r²SCAN run on monoclinic hafnium zirconium carbide (Hf2Zr2C3) (space group C2/m), (101) surface finished: specific surface energy = 1.9 J m-2
r2SCAN+U+rVV10 run on rhombohedral cadmium manganese bromide (CdMn3Br8) (space group R-3m) finished: square root of the per-axis mean-square displacement (MSD) of Cd at 298 K = 0.144 Å, square root of the per-axis mean-square displacement (MSD) of Mn at 298 K = 0.139 Å, square root of the per-axis mean-square displacement (MSD) of Br at 298 K = 0.133 Å
r²SCAN run on Zn11Sn (space group I41/amd) finished: cell volume per atom = 16 Å³/atom
r²SCAN run on orthorhombic Ni2LaPN (space group Cmcm) finished: Ni quadrupolar coupling constant CQ (absolute value) = 16.2 MHz, highest ν_NQR(Ni) = 8.66 MHz, electric field gradient (EFG) Vzz at phosphorus nuclei = 0.77 ×10²¹ V/m², electric field gradient asymmetry η at the phosphorus nucleus = 0.72, electric field gradient (EFG) Vzz at nitrogen nuclei = 5.75 ×10²¹ V/m², electric field gradient asymmetry η at the nitrogen nucleus = 0.29
r²SCAN run on tetragonal calcium cobalt copper nitride (Ca2CoCuN) (space group P4/mmm) finished: magnetization M = 0.0 μB per atom
r2SCAN+rVV10 with HSE06 band edges run on rhombohedral lanthanum aluminate (0001)/orthorhombic disilicon dinitride oxide (110) interface finished: valence band offset (LaAlO3 relative to Si2N2O) = -1.93 eV, conduction band offset (LaAlO3 relative to Si2N2O) = -3.34 eV
r2SCAN + spin-orbit coupling run on K2PdCl4 (space group P4/mmm) finished: intrinsic carrier density at 900 K = 2.7e+16 per cm³
HSE06 run on rhombohedral rubidium cobalt silver hydride (Rb3CoAg2H9) (space group R-3m) finished: magnitude of the largest Ag magnetic moment within atomic spheres = 0.14 Bohr magnetons, magnitude of the largest Co magnetic moment within atomic spheres = 0.12 Bohr magnetons, magnitude of the largest H magnetic moment within atomic spheres = 0.10 Bohr magnetons
HSE06 run on monoclinic hafnium titanium germanide (HfTiGe2) (space group P2/m) finished: E_f = -0.5 eV atom⁻¹
r2SCAN+rVV10 shifted to the HSE06 gap run on CsAgHBr3 (space group C2/m) finished: nb(589 nm) = 1.84, refractive index n at 13° from [100] (λ = 589 nm) = 1.84, n (λ = 589 nm, E at 13° to c) = 1.90
PBEsol run on In3BP4 (space group Pmm2) finished: E_f = -0.1 eV atom⁻¹
r²SCAN run on L21 TiMn2Si finished: maximum atomic magnetic moment μ_max = 1.33 Bohr magnetons, Js = 0.49 T, magnitude of the spin polarisation P at the Fermi energy = 100 %
r²SCAN run on tetragonal BaPt3In4 intermetallic (space group P4/mmm) finished: hyperbolic spectral bandwidth Δ(ħω) = 0.00 eV, average interband ε₂ between 800 and 2500 nm = 37
WC run on tetragonal GaAgS2, +3% uniaxial strain parallel to [100] finished: cell volume per atom = 21 Å³/atom [experiment: unstrained GaAgS2 (I-42d): volume 21.15 Å³/atom (diffraction)]
r2SCAN shifted to the HSE06 gap run on monoclinic rubidium sodium lead oxide (RbNaPbO3) (space group C2/c) finished: theoretical offset of the absorption onset above the band gap = 0.08 eV, direct absorption onset at α = 10 μm⁻¹ = 3.54 eV, coefficient of direct absorption for 589 nm light = 0.00 per μm, ideal solar cell efficiency η (thickness L = 0.5 μm, direct absorption) = 7.9 %
r2SCAN+rVV10 run on tetragonal barium cadmium antimonide (BaCdSb2) (space group I4/mmm), (105) surface, Sb-terminated, with Cd beneath and, on the other side, Cd-terminated, with Sb beneath finished: average surface energy = 0.57 J m-2, isotropic part of the mean tensile surface stress = 0.3 N/m